Calculated properties

| Crystal | Symmetry | System | Method | Remark | Result | experiment |
|---|---|---|---|---|---|---|
| platinum (110)/rhombohedral lanthanum aluminate (10-14), fit 2 | - | - | r2SCAN+rVV10 | - | shortest interfacial contact distance 1.99 angstrom; interface dipole Δ 0.879 eV | - |
| tetragonal CsK2PdF5 | P4/mbm | n-type conduction | HSE06 + SOC | The electrons are so heavy that they may hop rather than move in bands, which the calculation assumes | thermopower at 300 K for a doping level of 1e+18 cm⁻³ -807 uV/K; thermopower at 300 K for a doping level of 1e+19 cm⁻³ -608 uV/K; thermopower at 300 K for a doping level of 1e+20 cm⁻³ -409 uV/K; thermopower at 300 K for a doping level of 1e+21 cm⁻³ -204 uV/K | - |
| ScTaN2 | P63/mmc | - | r²SCAN | - | particle elongation (Gibbs–Wulff construction) 1.2; flatness of the Wulff construction 1; surface area fraction of the dominant form on the equilibrium crystal shape 37 %; average surface energy of the equilibrium crystal shape 2.57 J m⁻²; energy of formation of a 5 nm nanocrystal -1.650 eV per atom; sphericity of the equilibrium crystal shape 0.95 | - |
| orthorhombic CaPtSb | Pnma | - | r²SCAN | - | E_form -1.09 eV per atom | - |
| Ag3SF | C2/m | - | r²SCAN | - | calculated bandgap energy 0.08 eV | - |
| rhombohedral Cs3HgMn2Cl9 | R-3m | - | r2SCAN+U+rVV10 shifted to the HSE06 gap | - | lowest photon energy with direct absorption coefficient α_dir ≥ 1 μm⁻¹ 4.33 eV; calculated absorption onset energy minus bandgap 0.53 eV; lowest photon energy with direct absorption coefficient α_dir ≥ 10 μm⁻¹ 5.25 eV; α_direct at λ = 589 nm 0.00 per μm; limiting efficiency of a 0.5-micrometre-thick solar cell based on the direct absorption spectrum 0.0 % | - |
| film of hexagonal molybdenum ditelluride (0001) on zinc metasilicate (110) | - | - | r2SCAN+rVV10 with HSE06 band edges | - | valence band offset ΔE_v (positive if lower in ZnSiO3) 3.44 eV; conduction band offset ΔE_c (positive if lower in ZnSiO3) -0.90 eV | - |
| β-Al0.25In0.25Ga1.5O3/β-Al0.75In0.5Ga0.75O3 heterostructure grown on β-Ga2O3(−201) | - | - | a dielectric-dependent hybrid + SOC | this method failed a lab check: barrier for holes | valence band offset ΔE_v (positive if lower in β-Al0.75In0.5Ga0.75O3) -0.164 eV | - |
| rhombohedral Sc2Re | R-3m | - | r²SCAN | - | E_form -0.12 eV per atom | - |
| tetragonal Sr2Cu3ZnSb4 | P-4m2 | - | r²SCAN | - | wavelength at the reflectance minimum 680 nm; R_min at the reflectivity dip 38 % | - |
| monoclinic SrSc4Si5O17 | P21/m | - | r²SCAN | - | elastic constant C11 229 GPa; elastic constant C12 87.6 GPa; elastic constant C13 97.9 GPa; elastic constant C22 204 GPa; elastic constant C23 83.7 GPa; elastic constant C33 273 GPa | - |
| L12 LaSn3 | Pm-3m | - | PBEsol + SOC | - | superconducting critical temperature T_c at μ* = 0.10 4.6 K; superconducting critical temperature T_c at μ* = 0.16 2.6 K | - |
| orthorhombic CsRb2OCl | Amm2 | - | r2SCAN+rVV10 shifted to the HSE06 gap | - | refractive index for 589 nm light polarised parallel to the a-axis 1.74; refractive index n_b at 589 nm 1.79; RI at 589 nm (along c) 1.76 | - |
| orthorhombic BaCuScTe3 | Cmcm | - | HSE06 + SOC | - | Seebeck coefficient at zero doping and T = 300 K 251 uV/K; Seebeck coefficient at zero doping and T = 600 K 93 uV/K; Seebeck coefficient at zero doping and T = 900 K 51 uV/K | - |
| monoclinic antimony trisulfide (Sb2S3) | C2/m | - | HSE | - | calculated direct band gap 1.76 eV; calculated electronic band gap E_g with SOC included 1.71 eV; calculated smallest same-k valence-to-conduction gap with SOC 1.71 eV | Sb2S3 (Pnma): smallest direct gap = 1.72 eV (single crystal, direct, optical absorption); Sb2S3 (orthorhombic stibnite, Pnma): band gap = 1.7 eV (single crystal, optical absorption) |
| orthorhombic SrAgZn2 | Pmn21 | - | r²SCAN | metallic, and in good metals electrons carry most of the heat | B/G 2.27; longitudinal acoustic velocity 3.47 km/s; shear sound velocity 1.83 km/s; average sound velocity 2.04 km/s; Debye temperature 214 K; minimum phonon thermal conductivity 0.49 W/m·K | - |
| hexagonal Gd5Sn3 | P63/mcm | - | r²SCAN | - | avg. Bader vol. (Gd) 22.7 Å³; avg. Bader vol. (Sn) 41.4 Å³ | - |
| CsNiOs2O8 | P-1 | - | r2SCAN+U | - | abs(m_spin) on Ni (SOC) 1.57 μ_B; abs(m_spin) on Os (SOC) 0.44 μ_B; total spin moment (SOC included) 0.93 μB per formula unit | - |
| La2Zn5Si3 | P-4m2 | - | r²SCAN | - | calculated bandgap energy 0.00 eV | - |
| Gd2CdS4 | Fd-3m | - | HSE | - | calculated direct band gap 2.00 eV | - |
| monoclinic SrAg2PdF6 | P21/c | - | r²SCAN | - | NN Pd–F separation 1.96 angstrom; NN Ag–F separation 2.26 angstrom; NN Sr–F separation 2.44 angstrom | - |
| hexagonal SnSiMn6Ge4 | P6/mmm | - | GGA-PBEsol | doubtful | DOS near E_F (about ±0.4 eV) 0.708 states/eV per atom | - |
| orthorhombic BaIn6 | Cmmm | - | r²SCAN | - | volume per atom 29.8 Å³/atom | - |
| tetragonal La2SbTe | P4/mmm | - | r2SCAN+rVV10 | - | EFG tensor eigenvalue V_zz for Sb 1.14 ×10²¹ V/m²; EFG asymmetry parameter η at the Sb site 0.00; magnitude of e²qQ/h at the Sb site 15.0 MHz; highest Sb NQR frequency 4.50 MHz; EFG tensor eigenvalue V_zz for Te -1.67 ×10²¹ V/m²; EFG asymmetry parameter η at the Te site 0.00 | - |
| tetragonal La3YbCu2O8 | P4mm | - | r2SCAN shifted to the HSE06 gap | - | refractive index in the long-wavelength limit 2.27; high-frequency dielectric constant 5.17; refractive index at a wavelength of 589 nm 2.45; birefringence Δn at long wavelengths 0.404; birefringence at a wavelength of 589 nm 0.587; lowest photon energy with direct absorption coefficient α_dir ≥ 1 μm⁻¹ 3.04 eV | - |
| gallium nitride (GaN) | - | - | HSE | - | calculated bandgap energy 3.16 eV | band gap = 3.4 eV (wurtzite, optical) |
| Sc2RhPt | P4/mmm | - | r²SCAN | - | bulk modulus B_0 151 GPa | - |
| CsBi2Br7 | P-1 | electrons | HSE06 + SOC | - | thermopower at 300 K for a doping level of 1e+18 cm⁻³ -689 uV/K; thermopower at 300 K for a doping level of 1e+19 cm⁻³ -490 uV/K; thermopower at 300 K for a doping level of 1e+20 cm⁻³ -290 uV/K; thermopower at 300 K for a doping level of 1e+21 cm⁻³ -77 uV/K | - |
| triclinic C11H16Cl2N2OPdS | P-1 | - | r2SCAN+rVV10 | - | avg. Bader vol. (N) 11.2 Å³; avg. Bader vol. (H) 5.9 Å³; avg. Bader vol. (Pd) 19.6 Å³; avg. Bader vol. (C) 8.8 Å³; avg. Bader vol. (O) 13.6 Å³; avg. Bader vol. (S) 20.9 Å³ | - |
| tetragonal Ag2GaBSe4(101) surface | I-4 | Ag-terminated, with Se beneath, from the bulk band edges | r²SCAN | - | surface electron affinity 4.02 eV | - |
| gallium antimonide (100)/Lu3Si5 interface | - | - | r²SCAN | - | interfacial energy 0.42 J m⁻² | - |
| trigonal Rb3LiCr2O8 | P-3m1 | - | r²SCAN | - | energy separation between the two highest valence bands 0.00 eV | - |